We ran LDA on cubic InSrO₃ [Pm3̄m] and found that its average volume per atom is 13.6 Å³ per atom.

We ran r²SCAN+rVV10 on monoclinic La₃Sb₃N [C2/m] and found that its average volume per atom is 29.1 Å³ per atom.

We ran r2SCAN on C15 Pd₂Eu and found that its average volume per atom is 19.5 Å³ per atom.

When Cs3AuGe4 [Pmmn] is calculated with r2SCAN, the average volume per atom is 36.8 Å³ per atom. Experimentally, it has a volume of 35.69 Å³/atom (diffraction).